According to DFT-r2SCAN, Lu2S2Te (space group Immm) has a calculated VBM–CBM gap of 2.05 eV.

According to rev-vdW-DF2, In3Al3SeSTe4 (space group Cm) has a calculated VBM–CBM gap of 1.04 eV.

At the DFT-HSE06 level, LaCrOS2 (space group Pnma) shows a calculated VBM–CBM gap of 2.05 eV.

At the HISS level, Li2In2SiSe6 (space group Cc) (at the r2SCAN+rVV10 geometry) shows a calculated VBM–CBM gap of 2.82 eV. Experimentally, Li2In2SiSe6 (Cc) has an optical gap of 2.54 eV (at an unstated temperature).

At the DFT-HSE06 level, CaRh3Sn2 (space group P6/mmm) (on the lattice of CaRh3Ge2) shows a calculated VBM–CBM gap of 0.00 eV.

According to DFT-PBEsol, Cd3Sn3S2Se4 (space group P-3m1) has a calculated VBM–CBM gap of 0.00 eV.

At the DFT-HSE06 level, Zr3Ir2AgAl3 (space group P-62m) shows a calculated VBM–CBM gap of 0.00 eV.

At the DFT-r2SCAN level, LaMg3Ir2 (space group C2/m) shows a calculated VBM–CBM gap of 0.00 eV.

According to DFT-HSE06, the (010) surface of FeAsSe (space group P21/c) (8.7 Å film) has a calculated VBM–CBM gap of 0.27 eV. In experiments on bulk FeAsSe (arsenopyrite type, P21/c), the band gap is 0.6 eV (ceramic, thermal gap, from data at 600-900 K, resistivity versus temperature).

According to r2SCAN+rVV10, BiPd2Te3 (space group P-3m1) has a calculated VBM–CBM gap of 0.00 eV.

According to DFT-HSE06, Mg2BeO3 (space group Cc) has a calculated VBM–CBM gap of 5.92 eV.

According to DFT-HSE06, a (10-10)-oriented Pt3B2 surface (space group R-3c) (film thickness 6.8 Å) has a calculated VBM–CBM gap of 0.00 eV.

At the DFT-HSE06 level, Hf2N2O (space group I4/mmm) shows a calculated VBM–CBM gap of 3.01 eV.

At the MVS level, V5Se4 (space group I4/m) shows a calculated VBM–CBM gap of 0.00 eV.

According to DFT-r2SCAN, BiBO3 (space group P21/c) has a calculated VBM–CBM gap of 3.39 eV.

At the BLYP level, Sc4Ir (space group P-1) shows a calculated VBM–CBM gap of 0.00 eV.

According to DFT-PBEsol, In3AlO6 (space group P-6m2) has a calculated VBM–CBM gap of 1.21 eV.

At the DFT-HSE06 level, a (0 1 0)-oriented NbPdSi surface (space group Pnma) (film thickness 7.5 Å) shows a calculated VBM–CBM gap of 0.00 eV.

At the DFT-HSE06 level, In5NP3As (space group Imm2) shows a calculated VBM–CBM gap of 0.52 eV.

At the DFT-HSE06 level, Rb3Ho2YSe6 (space group C2/m) (remark: 4f levels left out) shows a calculated VBM–CBM gap of 2.74 eV.

At the DFT-HSE06 level, Na2Sc2As2O (space group I4/mmm) (+2.4% uniaxial strain along [001]) (remark: doubtful) shows a calculated VBM–CBM gap of 0.22 eV.

According to r2SCAN+U, Cs2CoPd3F12 (space group P-1) has a calculated VBM–CBM gap of 0.75 eV.

According to HSE12s, WMoSi3C5 (space group R3m) has a calculated VBM–CBM gap of 0.00 eV.

According to r2SCAN+rVV10, SrGa3Ge (space group I4mm) has a calculated VBM–CBM gap of 0.00 eV.